Simulation summary

PBEsol run on InGaN2 (P3m1), (11-20) surface, 6.7 Å film finished: calculated band gap = 0.9 eV [experimental value: In0.5Ga0.5N (alloy, wurtzite, P63mc): band gap 1.75 eV (film, 295 K, optical absorption)]
GFN1-xTB (tight binding) run on cubic BAs finished: calculated direct band gap = 3.499 eV [experimental value: smallest direct gap 4.12 eV (zinc blende, 300 K, spectroscopic ellipsometry)]
PBEsol run on BeZnS2 (P-4m2) finished: m_e* = 0.40 m0
PBEsol run on RuRhAl2 (P4/mmm), 2 + 2 superlattice finished: electrical resistivity at 300 K = 9 micro-ohm cm
r2SCAN run on Sr2Fe3O3Se2 (Pbam) finished: formation energy = -1.7 eV per atom
r2SCAN with spin-orbit coupling run on beta-PbO finished: VBM spin splitting (r2SCAN) = 0.000 meV, r2SCAN Rashba coefficient α_R at the valence band maximum = 0.00 eV Å, conduction-band-edge spin splitting calculated with r²SCAN = 0.000 meV, r2SCAN Rashba coefficient α_R at the CBM = 0.00 eV Å, valley splitting at the valence band maximum (r2SCAN) = 0.000 meV
r2SCAN run on Sc5MnGe3 (P63/mcm) finished: total magnetic moment per atom = 0.3 Bohr magnetons per atom
BSE on r2SCAN run on (HF)(NF3) (Cmc21) finished: N K-edge linear dichroism = 15.919 Mb, BSE core-exciton binding energy of the first N K-edge peak = 9.2 eV
r2SCAN+rVV10 run on Cs2Ag3BH4 (R3m) finished: smallest principal plasma frequency ħω_p = 0.25 eV, flat-surface absorptance averaged over the solar spectrum = 42 %, localised surface plasmon Q factor (−ε_1/ε_2) for 633 nm light = 1.11, spectral reflectance at 633 nm = 61 %, visible light transmittance of a film 10 nm thick = 89 %, difference in reflectivity between polarization directions at a wavelength of 633 nm = 68 points
r2SCAN run on Ag2HgI3Cl (P1) finished: calculated E_g^dir = 1.63 eV
LDA run on L12 Pt3In, (001)-plane biaxial strain: -1.5% finished: mean atomic volume = 15 A^3/atom [experimental value: unstrained Pt3In (Pm-3m): volume 15.86 Å³/atom (diffraction)]
PBEsol run on Sr4SO3 (Pm-3m) finished: bulk modulus B_0 = 74 GPa
r2SCAN run on LiCN (I4mm) finished: formation energy = -0.3 eV per atom [experimental value: LiCN (Pnma): formation enthalpy -121 kJ/mol, or -0.418 eV/atom]
HSE06 run on TlPb2Cl7 (P21/m) finished: calculated band gap = 3.0 eV
r2SCAN run on Ac2MgO4 (I4/mmm) finished: density ρ = 8.76 g/cm³, decomposition energy (negative if stable) = 7 meV per atom, cohesion energy = 6.29 eV per atom
PET-OMAD-S (machine-learned potential) run on SnPbSe2 (P4/mmm) (remark: doubtful: the cell and its end members may not have kept one structure) finished: ΔE_mix vs. Fm-3m PbSe and Fm-3m SnSe = 4.163 meV per atom
PBE run on PbI2 (C2) finished: formation energy = -0.6 eV per atom [experimental value: PbI2 (CdI2 type, P-3m1): formation enthalpy -41.85 kcal/mol (298 K)]
G₀W₀@r2SCAN run on K2ZrGe2O7 (C2/c) finished: calculated minimum direct gap minus fundamental gap from G0W0, excluding exciton binding = 0.03 eV
r2SCAN+rVV10 run on Cs3PS3 (R3m) finished: mean atomic volume = 33 A^3/atom
r2SCAN run on hexagonal CsMgCl3 finished: density ρ = 3.07 g/cm³, decomposition energy (negative if stable) = -31 meV per atom, cohesion energy = 3.54 eV per atom [experimental value: density 3.07 g/cm³ (hexagonal, CsNiCl3 type, single crystal, directly measured density)]
r2SCAN run on Cu2ZrCl6 (R-3) finished: density ρ = 3.36 g/cm³, decomposition energy (negative if stable) = 14 meV per atom, cohesion energy = 3.78 eV per atom
r2SCAN run on Hf6RuPb2 (P-62m) finished: mean atomic volume = 22 A^3/atom
PBE run on L12 Ni3Ge (Pm-3m), at 12 GPa (remark: without LO-TO splitting) finished: highest phonon wavenumber at q = 0 (without LO–TO splitting) = 317 cm^-1
LDA run on GdMoC2 (P63/mmc) finished: formation energy = -0.3 eV per atom